First-principles data

- cubic perovskite rubidium calcium hydride, (001) biaxial strain, ε = +2.4%: PBEsol+D3(BJ) average volume per atom 17.8 Å3/atom; vs measured: unstrained RbCaH3 (Pm-3m): volume 18.80 Å³/atom (diffraction)